MoWV (I4mm) by DFT (r2SCAN) => field gradient Vzz (Mo) -0.13 ×10²¹ V/m², field gradient's asymmetry (Mo) 0.00, quadrupole coupling size (Mo) 0.070 MHz, highest NQR line (Mo) 0.021 MHz
CoC2N4H2 (Pnnm) by r²SCAN+rVV10 => volume 10.0 Å³/atom; vs measured: volume = 10.48 Å³/atom (293 K, diffraction)
Fe3Si4O12 (P1) by r²SCAN+U+rVV10 (remark: the magnetic order is undecided) => largest atomic moment 3.88 μB, magnetisation 0.21 T, lead of parallel spins over the best other order -40.4 meV per magnetic atom
crystalline Mo3TaC4/amorphous HfSiO4, interfacial oxygen 4.5 nm⁻² by r²SCAN with HSE06 band edges (remark: a learned potential made the glass; doubtful) => hole barrier 3.926 eV
Pd12Cu3Ag (P4/mmm) by DFT (r2SCAN) => volume 14.4 Å³/atom
Al6GaBN8 (F-43m), under 1.5 GPa by DFT (r2SCAN) => volume 9.9 Å³/atom
Ga2CuAgSe4 (I-4), electron carriers by HSE06 + spin-orbit coupling => highest power factor over relaxation time (300 K) 1.3 ×10¹⁰ W/(m K² s), highest power factor over relaxation time (600 K) 3.7 ×10¹⁰ W/(m K² s), highest power factor over relaxation time (900 K) 6.5 ×10¹⁰ W/(m K² s)
Ni5Ba6O15 (R32) by r²SCAN+U => rms displacement along one axis at 298 K (Ba) 0.084 Å, rms displacement along one axis at 298 K (Ni) 0.070 Å, rms displacement along one axis at 298 K (O) 0.088 Å
ScS (P-6m2), same cell size and shape as ScSe by SOGGA => calculated band gap 0.00 eV; vs measured: unstrained ScS (Fm-3m): band gap = 0 eV (metallic, no gap)
(10-10)-oriented InCuLu surface (P-62m), t_film = 12.6 Å by BEEF-vdW (remark: doubtful) => density of states within about 0.2 eV of the Fermi level 0.603 states/eV per atom
HfZnN2 (R-3m) by hybrid DFT (HSE06) => lowest optical phonon at the zone centre (negative if imaginary) 67.28 cm⁻¹
NpLi2SbTe4 (P2/m) by r²SCAN+rVV10 => energy above hull 40 meV/atom, cohesive energy 3.50 eV/atom, density 6.31 g/cm³, formation energy with spin-orbit coupling -0.852 eV/atom
(100)-oriented NbTi3O8 surface (P2/m), half a plane of O termination above half a plane of Ti, half a plane of O and O by r²SCAN+U => outer atoms move out from slab middle (O) 0.12 Å
RhFeBaO6 (P312) by r²SCAN+U => mean phonon frequency (Ba) 89 cm-1, mean phonon frequency (Fe) 319 cm-1, mean phonon frequency (Rh) 258 cm-1, mean phonon frequency (O) 419 cm-1
InS (R3m) by r²SCAN + spin-orbit coupling => undoped conductivity over relaxation time (900 K) 0.0022 ×10¹⁸ per Ω m s
SrRh12Si6 (R-3m) by DFT (r2SCAN) => shear modulus 59.9 GPa, Young's modulus 161 GPa, Poisson ratio 0.34, density 8.57 g/cm³, hydrostatic bulk modulus 169 GPa, universal anisotropy index 1.3